Zr2CoN2 (I4/mmm) / GGA-PBEsol / density 7.621 g/cm³ / mean distance to the nearest neighbour 2.029 Å / lattice constant a 3.174 Å / lattice constant c 11.66 Å / mean distance from the Zr site to its 5 nearest neighbours 2.245 Å
monoclinic AlNbO4 / r²SCAN / electrons per atom (filled shells, Al 3p) 0.6 / band centre from the valence band top (filled shells, Al 3p) -3.56 eV / electrons per atom (filled shells, Nb 4d) 2.5 / band centre from the valence band top (filled shells, Nb 4d) -3.43 eV / electrons per atom (filled shells, O 2p) 4.9 / band centre from the valence band top (filled shells, O 2p) -2.22 eV
MnFeSi5 (P2/m) / r²SCAN / net moment 0.0 μB per atom
AcUZrS6 (P-31c) / r2SCAN+rVV10 / sizes of spin moments (with spin-orbit coupling, U) 1.07 μB
Ti5Os (40-1) surface (C2/m) / r²SCAN / work function 3.6 eV
Zr2Co2Al (Immm), V_Zr^{0} center, 30-atom cell, from the pure elements / AM05 (remark: doubtful: it includes the strain energy of another functional's geometry) / defect formation energy 3.7 eV
Sc4Bi2O (I4/mmm) / r2SCAN, for the best-conducting or the mean polarisation (remark: above a zero of ε1 at 0.53 eV that is too damped to count) / energy of the lowest plasmon for the best-conducting or the mean polarisation 15.35 eV
Zr4Nb2C3P3 (C2/c) / r²SCAN / mean Bader basin volume (Zr) 12.3 Å³ / mean Bader basin volume (Nb) 12.8 Å³ / mean Bader basin volume (C) 14.1 Å³ / mean Bader basin volume (P) 20.9 Å³
SrIrF6 (C2/m) / r²SCAN / mean Bader charge (Sr) 1.78 e / mean Bader charge (Ir) 2.16 e / mean Bader charge (F) -0.66 e
ZnNiCoF6 (P-31c) / HSE / sizes of the largest moments within atomic spheres (Co) 2.65 μB / sizes of the largest moments within atomic spheres (Ni) 1.77 μB
Ba2EuAlO5 (P21) / r²SCAN / effective density of valence states at 300 K 1.1e+20 per cm³ / distance to the next valence band of its spin 0.37 eV / distance to the valence top of the other spin 1.26 eV
anti-CdCl2-type Cs2O, O_i center / r2SCAN+rVV10 with HSE06 band edges (remark: further charges may be stable) / transition level above valence band (0/-1) 1.67 eV / transition level below conduction band (0/-1) 0.60 eV / transition level above valence band (-1/-2) 1.75 eV / transition level below conduction band (-1/-2) 0.52 eV
Ag5I4Cl (R3m) / r2SCAN+rVV10 / net moment 0.0 μB per atom
TeI4 (I41/amd) / r²SCAN / calculated band gap 1.9 eV
Sr2Ag2Sn (C2/c) / r²SCAN / field gradient Vzz (Sn) 3.68 ×10²¹ V/m² / field gradient's asymmetry (Sn) 0.33
Zr2Si0.5Ni0.5 (I4/mcm), substitutionally disordered alloy / r²SCAN / volume 19 Å³ per atom
Hf6GaSn2 (P-62m) / r²SCAN / nearest neighbours (Hf–Ga) 2.67 Å / nearest neighbours (Hf–Sn) 2.93 Å
Sr2Pd6Sn (C2/m) / r2SCAN+rVV10 / energy of formation -0.6 eV per atom
TlCuFe2Se2S2 (P2) / r²SCAN / calculated band gap 0.7 eV
CsEr2Ag3Te5 (Cmcm), at 300 K / r2SCAN+rVV10 / frequency below which heat is carried in 100 nm grains (50%) 24 cm-1 / frequency below which heat is carried in 100 nm grains (90%) 64 cm-1
MgZnNI (Pnma), at 300 K / r²SCAN / frequency below which heat is carried in 100 nm grains (50%) 68 cm-1 / frequency below which heat is carried in 100 nm grains (90%) 348 cm-1
Ge3O4 (P42/mbc) / r²SCAN / volume 13 Å³ per atom
HfZrO4 (P21/c), at 600 K / r²SCAN / lattice thermal conductivity 6.8 W/(m K) / isotopically pure lattice thermal conductivity 6.8 W/(m K) / lattice thermal conductivity in 100 nm grains 5.2 W/(m K) / lattice thermal diffusivity 2.3 mm²/s / isochoric heat capacity 3.03 MJ/(m³ K) / heat capacity weighted anharmonic linewidth percent of frequency 4.2
WSe2 (P63/mmc) / r2SCAN+rVV10 / lattice thermal conductivity along a at 300 K by the Boltzmann equation in r2SCAN 57.58 W/(m K) / lattice thermal conductivity along b at 300 K by the Boltzmann equation in r2SCAN 57.58 W/(m K) / lattice thermal conductivity along c at 300 K by the Boltzmann equation in r2SCAN 2.67 W/(m K) / free path beyond which half of the heat is carried at 300 K by the Boltzmann equation in r2SCAN 149.5 nm / mean lattice thermal conductivity with one isotope of each element at 300 K by the Boltzmann equation in r2SCAN 42.28 W/(m K) / share of the heat-carrying phonons' scattering that is by four-phonon collisions at 300 K by the Boltzmann equation in r2SCAN 2.2 % [measured: thermal conductivity 40 W/(m K) (in the basal plane, 295 K, time-domain thermoreflectance), thermal conductivity 2.45 W/(m K) (along c, 295 K, time-domain thermoreflectance)]